Simulation summary

r2SCAN meta-GGA predicts that orthorhombic Sb₂O₃ (space group Pccn) has a shear modulus of 24.6 GPa, a Young's modulus of 54.9 GPa, a Poisson ratio of 0.12, a density of 5.66 g/cm³, a hydrostatic bulk modulus of 21.6 GPa and a universal anisotropy index of 1.4. When Sb2O3 (Pccn) is measured, the density is 5.76 g/cm³ (valentinite) and the bulk modulus is 27 GPa (powder, high-pressure X-ray diffraction).

r2SCAN meta-GGA gives hexagonal NaBC (space group P6₃/mmc) a shear modulus of 119 GPa and a Young's modulus of 280 GPa.